Calculated properties

- K₃Tb(PO₄)₂ in P2₁/m: r2SCAN highest phonon frequency 1130 cm-1, highest longitudinal phonon frequency at gamma 1130 cm-1, mean phonon frequency 407 cm-1, Debye temperature of the mean phonon frequency 781 K, widest phonon gap 318 cm-1, zero point energy 75.7 meV/atom
- NiPdO3 in R-3: r²SCAN+U mean on site force constant (Ni) 197 N/m, mean on site force constant (Pd) 586 N/m, mean on site force constant (O) 235 N/m
- calcium zinc oxide CaZn₇O₈ in P3m1: r2SCAN isochoric specific heat at 298 K 0.513 J/(g K)
- niobium ruthenium boride NbRuB in Pmma: r2SCAN (remark: metallic, and in good metals electrons carry most of the heat) bulk over shear modulus 1.97, longitudinal sound speed 7.20 km/s, transverse sound speed 3.97 km/s, mean sound speed 4.42 km/s, Debye temperature 572 K, minimum lattice thermal conductivity 1.6 W/(m K); vs lab value: Debye temperature 468 K (from the low-temperature heat capacity)
- ordered Sb₂S₁.₅Te₁.₅ in P2/m, atomically thin sheet, 2 layers: rVV10 cleavage energy 0.40 J/m2
- AgIn3As2S2 in P-4m2, at 600 K: r²SCAN+rVV10 lattice thermal conductivity 0.75 W/(m K), isotopically pure lattice thermal conductivity 0.75 W/(m K), lattice thermal conductivity in 100 nm grains 0.68 W/(m K), lattice thermal diffusivity 0.48 mm²/s, isochoric heat capacity 1.56 MJ/(m³ K), heat capacity weighted anharmonic linewidth percent of frequency 7.5
- beryllium zinc selenide BeZnSe₂ in Pna2₁: r2SCAN formation energy -0.88 eV/atom
- film of TaN on BeTe(001): r²SCAN with HSE06 band edges (remark: this method failed a lab check: a barrier's change between two contacts on one III–V crystal; this method failed a lab check: a barrier's change between two nitrides or other such compounds on Si or Ge) electron barrier 2.14 eV, hole barrier 0.27 eV
- tetragonal Hf₃Si₂(110) deposited on orthorhombic Sr₂Nb₂O₇(010): r²SCAN+rVV10 (remark: this method failed a lab check: work of separation) work of separation 2.49 J/m²
- C₁₀H₁₀Br₂CdN₂S₂ in Fdd2: r²SCAN+rVV10 energy above hull 198 meV/atom, cohesive energy 4.61 eV/atom, density 2.29 g/cm³
- Ag₂CdGeTeSe₃ in Cm, Ge vacancy, in the growth that favours it most: r²SCAN+rVV10 with HSE06 band edges (remark: further charges may be stable) formation energy with Fermi level at valence band top (charge +2) 1.53 eV, formation energy with Fermi level at valence band top (charge +1) 1.81 eV, formation energy with Fermi level at valence band top (charge 0) 2.37 eV, formation energy with Fermi level at valence band top (charge -2) 3.57 eV, formation energy with Fermi level at valence band top (charge -3) 4.71 eV
- Hf₂TiNi₂Pd₂As₄ in Pm, at 300 K: r2SCAN (remark: metallic, and in good metals electrons carry most of the heat; the lattice part leaves out scattering by electrons, so may be too high) lattice thermal conductivity (a) 3.6 W/(m K), lattice thermal conductivity (b) 4.9 W/(m K), lattice thermal conductivity (c) 4.5 W/(m K)